Simulation summary

Experiment gives PbSnO3 (Fd-3m) a band gap of 2.8 eV (powder, UV-vis diffuse reflectance). PbSnO3 (space group Pnma, No. 62) was studied in DD-r2SCANH, where its calculated band gap equals 3.4 eV.
BaBiMgF7 (space group P21/c) was studied in hybrid DFT (HSE06), where its calculated band gap equals 6.9 eV.
Within hybrid DFT (HSE06), C6H4O4N2 (space group P-1) is found to have a calculated band gap of 3.5 eV.
Within DFT (r2SCAN), Ca3Zr4As3 (space group Cmcm, No. 63) is found to have a calculated band gap of 0.0 eV.
IrNi2Cu (space group P4/mmm, No. 123) was studied in hybrid DFT (HSE06), where its calculated band gap equals 0.0 eV.
Within hybrid DFT (HSE06), Heusler Co2FeSn is found to have a calculated band gap of 0.0 eV.
Within r2SCAN+rVV10, La4As3Te (space group Pmmm, No. 47) is found to have a calculated band gap of 0.0 eV.
Y3SnTe2 (space group C2/c, No. 15) was studied in hybrid DFT (HSE06), where its calculated band gap equals 0.0 eV.
Within hybrid DFT (HSE06), LiCrV2S4 (space group P3m1) is found to have a calculated band gap of 0.2 eV.
SrCu5P2 (space group Immm, No. 71) was studied in DFT (r2SCAN), where its calculated band gap equals 0.0 eV.
Within r2SCAN+rVV10, ordered Rb0.2Cs0.8F (space group C2/m, No. 12) is found to have a calculated band gap of 6.2 eV.
Ra2EuBiO6 (space group R-3, No. 148) was studied in hybrid DFT (HSE06), where its calculated band gap equals 3.3 eV.
Experimentally, ZnSe (F-43m) has a band gap of 2.58 eV (298 K). cubic ZnSe (on the r2SCAN structure) was studied in r2SCAN with spin-orbit coupling, where its calculated band gap equals 1.7 eV.
Within hybrid DFT (HSE06), AgSbH2F8 (space group P-1, No. 2) is found to have a calculated band gap of 4.5 eV.
ZnCm2TiO6 (space group P21/c) was studied in hybrid DFT (HSE06), where its calculated band gap equals 4.6 eV.
B5P2AsSb2 (space group C2) was studied in DFT (r2SCAN), where its calculated band gap equals 1.2 eV.